First-principles data

- monoclinic TlGeI₂Br (space group #8): r²SCAN+rVV10 density 5.27 g/cm³, energy above competing phases 60 meV/atom, cohesive energy 2.67 eV/atom
- chromium sulfur bromide, nanosheet, -2.4% in-plane uniaxial strain perpendicular to the shortest lattice vector: MS2 largest spin moment on one atom 2.744 μB
- CoCuAl3 (space group P3m1): PBEsol lowest optical phonon at the zone centre (negative if imaginary) 182.8 cm⁻¹, resistivity from phonons at 300 K (in the basal plane) 5.764 μΩ cm, resistivity from phonons at 300 K (along c) 9.331 μΩ cm, electron-phonon coupling constant λ 0.134, electrons' mean free path at 300 K 25.25 nm
- orthorhombic NiNaRbP₂ (space group #63): HSE06 theoretical least direct gap 1.91 eV
- Ba2MoReO6 (space group Fm-3m): r²SCAN+U density 8.01 g/cm³, energy above competing phases -14 meV/atom, states at Fermi level 0.34 per eV per atom
- half-Heusler GaLiSi, cell parameters taken from LiAlSi: WC (remark: doubtful: the gap is so narrow that the bands may be crossed or inverted) theoretical band gap 0.12 eV
- Ti3NbSb2 (space group P-4m2): PBEsol volume 18.5 Å³/atom
- orthorhombic ZnGaAlO₄ (space group #74): PBEsol formation energy -2.31 eV/atom
- cubic RaLiBr₃ (space group #221): r²SCAN electronic permittivity by r2SCAN 3.58
- AlB2-type YB2 (space group P6/mmm), -1% uniaxial strain along [11-20]: MACE-MPA-0 (machine-learned potential) volume 11.9 Å³/atom [observed: unstrained YB2 (P6/mmm): volume 12.12 Å³/atom (diffraction)]
- Sr2CaRu3O9 (space group P4/mmm): PBEsol magnetic moment 0.33 μB/atom
- cubic Ni₂Ta₄N (space group #227): r²SCAN density 14.80 g/cm³, energy above competing phases -72 meV/atom, cohesive energy 7.24 eV/atom, states at Fermi level 0.62 per eV per atom
- cubic hafnium molybdate (space group #198): r²SCAN density 4.31 g/cm³, energy above competing phases -5 meV/atom, cohesive energy 6.22 eV/atom
- LiYS2 (space group R-3m): HSE06 theoretical band gap 2.89 eV
- monoclinic PtPdSi (space group #12): PBEsol density 12.02 g/cm³, states at Fermi level 0.31 per eV per atom
- K2Cu2TiSe4 (space group P42/mcm): PBE density 4.15 g/cm³, energy above competing phases -78 meV/atom, cohesive energy 3.69 eV/atom